Computed values

| Compound | Space group | expt. | Method | Result |
|---|---|---|---|---|
| KCu2P | I41/amd | - | DFT-r2SCAN | calculated lowest direct bandgap 0.81 eV |
| MgCdSeS | P3m1 | - | DFT-HSE06 | calculated lowest direct bandgap 2.77 eV; calculated energy gap including spin-orbit interaction 2.71 eV |
| Tl2RuW3O12 | #12 | - | DFT-HSE06 | calculated lowest direct bandgap 1.62 eV |
| TlIn2GaCl6 | R3 | - | DFT-HSE06 | calculated lowest direct bandgap 3.26 eV; calculated energy gap including spin-orbit interaction 3.00 eV; calculated lowest direct energy gap with spin–orbit effects 3.25 eV |
| MgCrO4 | #12 | - | GW (G₀W₀@r²SCAN) | calculated lowest direct bandgap 4.87 eV; Z_VBM 0.73; Z factor at the conduction band edge 0.74 |
| Ba2ZnSb2 | #72 | - | DFT-HSE06 | calculated lowest direct bandgap 1.02 eV |
| Sr2PaVS6 | #14 | - | DFT-HSE06 | calculated lowest direct bandgap 1.87 eV; calculated energy gap including spin-orbit interaction 1.81 eV |
| KCo(SeO4)2 | C2/m | - | DFT-HSE06 | calculated lowest direct bandgap 2.97 eV |
| Sr2BiAmO6 | #14 | - | DFT-HSE06 | calculated lowest direct bandgap 1.52 eV |
| Lu2SiO5 | P21/c | Lu2SiO5 (C2/c): optical gap = 6.6 eV (8 K) | DFT-HSE06 | calculated lowest direct bandgap 6.66 eV; calculated energy gap including spin-orbit interaction 6.29 eV |
| Hf2Ir2BiSb | #6 | - | DFT-HSE06 | calculated lowest direct bandgap 0.80 eV; calculated energy gap including spin-orbit interaction 0.67 eV; calculated lowest direct energy gap with spin–orbit effects 0.67 eV |
| BaAuAmSe3 | #63 | - | DFT-HSE06 | calculated lowest direct bandgap 0.91 eV |